First-principles data

compound	space group	system	theory	remark	result	experiment
La2ZnIn3	Fmmm, No. 69	-	r2SCAN meta-GGA	-	mean Bader basin volume (La) 25.4 Å³; mean Bader basin volume (Zn) 22.5 Å³; mean Bader basin volume (In) 30.1 Å³	-
BeZn4Se3Te2	Imm2, No. 44	-0.5% axial strain in the [010] direction	GGA-PBEsol	doubtful	mean electronic relative permittivity 7.867; long-wavelength refractive index (mean over directions) 2.805	-
B2 ruthenium aluminide	Pm-3m, No. 221	300 K	r2SCAN meta-GGA	metallic, and in good metals electrons carry most of the heat; the lattice part leaves out scattering by electrons, so may be too high	electronic thermal conductivity by Wiedemann Franz at 300 K 110 W/(m K); lattice thermal conductivity 44 W/(m K); isotopically pure lattice thermal conductivity 48 W/(m K); lattice thermal conductivity in 100 nm grains 18 W/(m K); lattice thermal diffusivity 16 mm²/s; isochoric heat capacity 2.77 MJ/(m³ K); heat capacity weighted anharmonic linewidth percent of frequency 1.1	thermal conductivity 89 W/(m K) (B2, 298 K, static method in vacuum)
W2Rh3Ir3	Amm2, No. 38	-	r2SCAN meta-GGA	-	elastic constant (C44) 192 GPa; elastic constant (C55) 154 GPa; elastic constant (C66) 158 GPa	-
Rb2MnO3	Cmcm, No. 63	300 K	r2SCAN+U	-	cubic forces at classical thermal displacements percent of harmonic 21; four phonon percent of heat carrying phonons scattering 20; tunnelling percent of conductivity 13	-
GeSc2HfO6	P-6m2, No. 187	constrained to the CdSc2HfO6 lattice	vdW-DF3-opt1	-	density of states within about 0.2 eV of the Fermi level 0.111 states/eV per atom	-
Al3AsTe3	Cm, No. 8	CB electrons	HSE06+SOC	-	Seebeck coefficient at 900 K (doping 1e+18 per cm³) -624 μV/K; Seebeck coefficient at 900 K (doping 1e+19 per cm³) -438 μV/K; Seebeck coefficient at 900 K (doping 1e+20 per cm³) -249 μV/K; Seebeck coefficient at 900 K (doping 1e+21 per cm³) -105 μV/K	-
cesium zirconium phosphate	R-3c, No. 167	-	r2SCAN+SOC	-	valence spin splitting 0.00 meV; valence spin splitting coefficient α 0.00 eV Å; conduction spin splitting 0.00 meV; conduction spin splitting coefficient α 0.00 eV Å	-
BaIrP	P213, No. 198	-	HSE06+SOC	-	undoped Seebeck coefficient with scattering by density of states (300 K) -11 μV/K; undoped Seebeck coefficient with scattering by density of states (600 K) -22 μV/K; undoped Seebeck coefficient with scattering by density of states (900 K) -35 μV/K	-
Pd6InAl	P4/mmm, No. 123	-	r2SCAN meta-GGA	-	permittivity at 633 nm (ε1) -5.8; permittivity at 633 nm (ε2) 33	-
Cu2CrTe4	P-42m	-	r2SCAN+rVV10	-	formation energy -0.03 eV/atom	-
Ag2CrGaO4	C2/m, No. 12	-	vdW-DF2	-	hole mass (harmonic mean over directions) 3.791 m_e; largest spin moment on one atom 2.674 μB	-
MnFeV4O12	C2, No. 5	-	HSE06 hybrid DFT	-	computed least direct gap 1.96 eV	-
CsCl-type TbTl	-	-	r2SCAN meta-GGA	-	mean Bader basin volume (Tb) 20.3 Å³; mean Bader basin volume (Tl) 33.7 Å³	-
Ca2CuSi	Amm2, No. 38	-	LDA+SOC	doubtful: it includes the strain energy of another functional's geometry	formation energy -0.35 eV/atom	-
SrLaCuS3	Cmcm, No. 63	-	HSE06 hybrid DFT	-	computed band gap 2.32 eV	SrLaCuS3 (alloy, Pnma): band gap 1.86 eV (diffuse reflectance)
yttrium oxytelluride	I4/mmm, No. 139	interstitial H, at the chemical potential limit most favorable to the defect	r2SCAN with HSE06 band edges	-	formation energy with Fermi level at valence band top (charge +1) 1.23 eV; formation energy with Fermi level at valence band top (charge -1) 2.22 eV	-
VMnFeCo	F-43m, No. 216	neutral antisite Co on the vanadium sublattice, cell size N_atoms = 32	r2SCAN meta-GGA	doubtful	mean outward shift of the defect site's first shell of neighbours -0.039 Å; largest shift of a host atom 0.042 Å	-
rock-salt europium monoxide	-	-	r2SCAN meta-GGA	-	mean Bader basin volume (Eu) 17.9 Å³; mean Bader basin volume (O) 14.2 Å³	-
Sb2SSeTe	P21/m	-	HSE06+D3(BJ)	-	formation energy -0.23 eV/atom	-
cubic calcium metasilicate perovskite	-	biaxially strained by +1.5% in the (110) plane	optPBE-vdW	-	lowest optical phonon at the zone centre (negative if imaginary) 192.4 cm⁻¹	-
SnNb3O6	P63/mcm, No. 193	-	r2SCAN meta-GGA	-	computed band gap with spin-orbit coupling 0.00 eV	-
Bi2S2ICl	Pmm2	-	r2SCAN shifted to the HSE06 gap+SOC	-	refractive index at long wavelengths 3.25; electronic permittivity 10.6; refractive index at 589 nm 3.96; birefringence at long wavelengths 0.894; birefringence at 589 nm 1.477; onset of direct absorption at 1 per μm 1.42 eV	-
Rb2KNaCu2Sb2	Pm	-	PBEsol0	-	computed band gap 2.13 eV	-